BaSiN2 in I-42d, No. 122, +1.6% equibiaxial strain in (110) by SOGGA11 -> V/N 14.4 A^3/atom; vs expt.: unstrained BaSiN2 (Cmce): volume = 15.09 Å³/atom (150 K, diffraction)
Ba2BiAt in R-3m, No. 166 by r2SCAN+rVV10 -> V/N 47.5 A^3/atom
zinc cadmium selenide Zn2CdSe3 in Cmc21, No. 36 by r2SCAN -> V/N 24.6 A^3/atom
CaHfBr6 in Pmma by r2SCAN+D3(BJ) -> V/N 27.2 A^3/atom
Sc2PtCu2 intermetallic in I4/mmm, No. 139, ε_[110] = -2.4%, uniaxial by r2SCAN -> V/N 15.8 A^3/atom
RbAuCl4 (rubidium tetrachloroaurate) in C2/c, No. 15 by rev-vdW-DF2 -> V/N 28.7 A^3/atom; vs expt.: volume = 29.33 Å³/atom (diffraction)
potassium manganese chromium oxide K3MnCrO8 in R3m, No. 160 by r2SCAN+rVV10 -> V/N 15.1 A^3/atom
Rb3Pa2UAs6 in C2/m by r2SCAN+rVV10 -> V/N 31.0 A^3/atom
C3BrN in P21/m by rVV10 -> V/N 18.3 A^3/atom
calcium ruthenium oxide Ca4Ru6O19 in I23, No. 197, spin-unpolarized by r2SCAN -> V/N 12.6 A^3/atom
CaY4ReIr2AlH24 in R3m by r2SCAN -> V/N 10.1 A^3/atom
MgIn2Se2S2 in P1, No. 1 by PBEsol -> V/N 26.3 A^3/atom
HfAu5 intermetallic in C2/m, No. 12 by r2SCAN -> V/N 18.0 A^3/atom
ruthenium titanium tantalum oxide RuTiTaO6 in P42nm, No. 102 by PET-OMat-S (machine-learned potential) -> V/N 11.2 A^3/atom
cadmium zinc oxide Cd5ZnO6 in C2/m, No. 12 by HISS -> V/N 12.3 A^3/atom
lead molybdenum selenide PbMoSe4 in P-1, No. 2 by BEEF-vdW -> V/N 27.4 A^3/atom
Pb4SSe2Te in R3m, No. 160 by PBE0 -> V/N 29.9 A^3/atom
Y3MnAl3SiGe in P-6, spins alternating (10-11) planes by PBEsol -> V/N 19.0 A^3/atom
RbAlS3 in Cc by r2SCAN+rVV10 -> V/N 26.8 A^3/atom
calcium niobium oxide CaNbO3 in Pnma, No. 62 by PBEsol -> V/N 12.1 A^3/atom
titanium tantalum tungsten sulfide TiTa2WS8 in P2/m, No. 10 by rVV10 -> V/N 19.5 A^3/atom
Mg14GaAl intermetallic in Amm2, No. 38 by r2SCAN -> V/N 21.6 A^3/atom
magnesium metasilicate post-perovskite in Cmcm, No. 63 by r2SCAN -> V/N 8.1 A^3/atom; vs expt.: MgSiO3 (Pbca): volume = 10.39 Å³/atom (diffraction)
K2V(CO3)(PO4) in P21/m, No. 11 by r2SCAN+U -> V/N 15.0 A^3/atom